Computed values

## germanium selenide, nanosheet
GGA-PBEsol results
lattice constant a: 3.946 Å
lattice constant b: 4.071 Å
mean distance to the nearest neighbour: 2.505 Å
height between the outermost atoms: 2.633 Å
mean distance from Ge to its 5 nearest neighbours: 2.776 Å

## zinc-blende gallium arsenide
GGA-PBEsol results
lattice constant a: 5.661 Å
density: 5.296 g/cm³
mean distance to the nearest neighbour: 2.451 Å
mean distance from As to its 4 nearest neighbours: 2.451 Å
expt.: a = 5.653 Å (cubic zinc blende, XRD peak at bulk reference position), density 5.32 g/cm³ (cubic, 298 K)

## PdCo2 [P-3m1], Co-site Fe, substitution level 1/18
DFT-LDA results
lattice constant a: 2.564 Å
lattice constant c: 6.151 Å
mean distance from the doped site to its 12 nearest neighbours: 2.536 Å
change in volume per atom: 0.148 %

## zinc-blende boron phosphide [F-43m], uniaxially strained by -0.75% along [111]
GGA-PBEsol results
lattice constant a: 4.509 Å
density: 3.028 g/cm³
mean distance to the nearest neighbour: 1.946 Å
shortest distance from P to its first shell of neighbours: 1.946 Å
longest distance from P to its first shell of neighbours: 1.955 Å
mean transverse strain: 0.072 %
expt.: unstrained BP (sphalerite, F-43m): density 2.9 g/cm³ (low-temperature form); unstrained BP (zincblende, F-43m): a = 4.538 Å (298 K)